Computed values

DFT (PBEsol) predicts that beta-LiAl (-1% biaxial strain in the (001) plane) has a density of states N(E) averaged over approximately E_F ± 0.2 eV of 0.178 states/eV per atom, a mean Fermi velocity ⟨v_F⟩ of 5.585 10⁵ m/s, a direction-averaged ω_p of 3.035 eV, an intraband plasma energy for polarisation parallel to the basal plane of 2.920 eV, a Drude plasma frequency for light polarized along c of 3.252 eV and an orientation-averaged ρλ product of 32.16 10⁻¹⁶ Ω m². r2SCAN meta-GGA gives TlTaO3 in Pm-3m a shear modulus of 117 GPa and a Young's modulus of elasticity of 296 GPa. DFT (PBE) predicts that Ruddlesden-Popper Sr2TiO4 in I4/mmm (-3% biaxial strain in the (001) plane) has a hole effective mass (harmonic mean over directions) of 1.399 m₀. HSE06 hybrid DFT gives Cs2PbCl6 in P-3m1 a computed band gap of 2.49 eV. r2SCAN meta-GGA gives Li4LaNi2N3 in R-3m a magnetic moment per atom of 0.00 Bohr magnetons per atom. r2SCAN+rVV10 gives Ge(NH2)2 in C2/c a computed band gap of 1.13 eV. r2SCAN+rVV10 predicts that ThCl2F2 in C2/m has a magnetic moment per atom of 0.00 Bohr magnetons per atom. r2SCAN meta-GGA predicts that MgZn2-type CaCd2 has a width of the spectral range with hyperbolic behavior of 0.00 eV, a chroma √(a*² + b*²) of 6, a lightness index L* of 88, a CIE a* of -5, a CIE b* of 4 and a smallest principal plasma frequency ħω_p of 4.20 eV. r2SCAN meta-GGA predicts that Ca2AgBiS4 in P2/c has a magnetic moment per atom of 0.00 Bohr magnetons per atom. DFT-LDA predicts that defect chalcopyrite CdGa2Se4 in I-4 has an electron band mass of 0.12 m₀. Experiment gives it an electron mass of 0.14 m_e (single crystal, 13 K, analysis of measured exciton spectra). r2SCAN meta-GGA gives Heusler Cu2MnSn a magnetic moment per atom of 1.03 Bohr magnetons per atom. When it is measured, the saturation moment per atom is 1.02 μB (printed as average moment per Mn atom). a calculation of effective masses (r2SCAN on HSE06's structure, without spin-orbit coupling) predicts that antifluorite K2O has a hole effective mass in the lightest direction of 5.71 m₀, a largest principal effective mass of holes of 5.71 m₀, a VB1–VB2 splitting at the VBM of 0.00 eV, a minimum energy separation to the next conduction band for states near the CBM of 3.66 eV and a minimum VB1–VB2 splitting over states near the VBM of 0.00 eV. DFT (PBEsol) gives Ni3HgSnS2 in R-3m a ρ_ph(300 K) along the most conductive axis of 35.81 μΩ cm, a ratio of the resistivity along the least conductive direction to that along the most conductive of 2.29 and a line resistivity at 8 nm linewidth and 300 K (square cross-section) of 72.3 μΩ cm. DFT (PBE) gives Ca2Pt in Pnnm a formation energy per atom of -0.69 eV per atom. DFT (PBEsol) predicts that ZnAl2S4 in I-4 has a calculated density of 2.88 g/cm3. In experiments on ZnAl2S4 (wurtzite, P63mc), the density is 2.65 g/cm³ (experimental density). r2SCAN+U predicts that NiCoAlO4 in P4122 has a computed smallest direct gap of 2.57 eV. r2SCAN meta-GGA gives Na3Ga5S6 in C2/m a calculated density of 3.35 g/cm3 and a cohesive energy per atom of 3.43 eV per atom. an independent-particle absorption spectrum (r2SCAN+rVV10, shifted to HSE06's gap) gives BaAs2 in P21/c a Δn at 589 nm of 0.721, a n(589 nm) of 3.78 and a computed absorption onset offset E_onset − E_g of 0.40 eV. PET-OMAD-S (machine-learned potential) gives β-cristobalite SiO2 in I-42d a Hill shear modulus of 29.38 GPa, a Young's modulus E in the Hill approximation of 61.09 GPa, a total-energy difference E − E_P3121 of -3.20 meV per atom, a Poisson's ratio ν_H in the Hill approximation of 0.040, a speed of sound (longitudinal, polycrystalline) of 5.301 km s⁻¹ and a polycrystalline shear wave velocity of 3.670 km s⁻¹. In the lab, SiO2 (P3121) shows a longitudinal speed of sound of 6.048 km/s (295 K, Voigt-Reuss-Hill average of measured elastic constants) and a transverse speed of sound of 4.09 km/s (295 K, Voigt-Reuss-Hill average of measured elastic constants). In the lab, SiO2 (amorphous) shows a Poisson's ratio of 0.17. In the lab, SiO2 (amorphous, fused silica) shows a Young's modulus of 72 GPa (fibre). In the lab, SiO2 (amorphous, vitreous) shows a shear modulus of 31 GPa (298 K). DFT (PBEsol) gives LiPN2 in I-42d a cell parameter a of 4.531 Å, a c-axis lattice parameter of 7.258 Å, a calculated density of 2.938 g/cm3 and a mean nearest-neighbour distance of 1.754 Å. When LiPN2 (I-42d) is measured, a = 4.575, c = 7.118 Å (diffraction). DFT-LDA predicts that a slab cut parallel to the (001) plane of LiZn (about 7 Å thick) has a computed band gap of 0.00 eV. r2SCAN meta-GGA predicts that ordered Cs1.25Rb0.75Pt in Pm has a formation energy per atom of -0.09 eV per atom. r2SCAN meta-GGA gives AlZrO2N in R3m a calculated density of 4.89 g/cm3, a decomposition energy (negative if stable) of 205 meV per atom and a cohesive energy per atom of 6.64 eV per atom. r2SCAN meta-GGA gives In2Ta3S6 in Amm2 a formation energy per atom of -1.06 eV per atom. PET-MAD, anharmonic (SCPH), at 300 K, on a structure that the potential relaxed and DFT didn't gives elpasolite K2NaScF6 in Fm-3m (temperature: 300) a V(300 K) from SCPH with an ML potential of 15.35 Å³ per atom. When it is measured, the volume is 15.20 Å³/atom (diffraction). r2SCAN+rVV10 gives CsCuCd3S4 in P3m1 a formation energy per atom of -0.78 eV per atom. DFT (PBEsol) predicts that InGa2N3 in I-4m2 has a C33 of 235.0 GPa, a C44 of 113.2 GPa, a Poisson's ratio ν_H in the Hill approximation of 0.290, a Vickers hardness (empirical model) of 12.32 GPa, a speed of sound (longitudinal, polycrystalline) of 6.530 km s⁻¹ and a polycrystalline shear wave velocity of 3.549 km s⁻¹. r2SCAN meta-GGA predicts that Rb3AgPdO4 in C2/m has a volume per atom of 19.5 Å³ per atom. r2SCAN with the coupling to phonons gives LaCuCd in P-62m a r2SCAN Sommerfeld coefficient of 11.31 mJ/(mol K²). G0W0 with the Bethe-Salpeter equation (from r2SCAN) gives Cs2ZrCl6 in Fm-3m a computed G0W0+BSE optical gap of 4.62 eV, a G0W0-BSE energy of the first direct exciton of 4.64 eV and a computed exciton binding energy E_b accounted for in the optical band gap of 1.88 eV. In experiments on Cs2ZrCl6 (Fm-3m), the optical gap is 4.77 eV (nanostructure, UV-visible absorption onset). r2SCAN meta-GGA gives FeMoI5 in Cmme (remark: the magnetic order is undecided) a magnetic moment per atom of 0.00 Bohr magnetons per atom. r2SCAN+U predicts that rhombohedral CoZrF6 in R-3 has a volume per atom of 15.1 Å³ per atom. Measurements on CoZrF6 (R-3) find a volume of 15.07 Å³/atom (diffraction).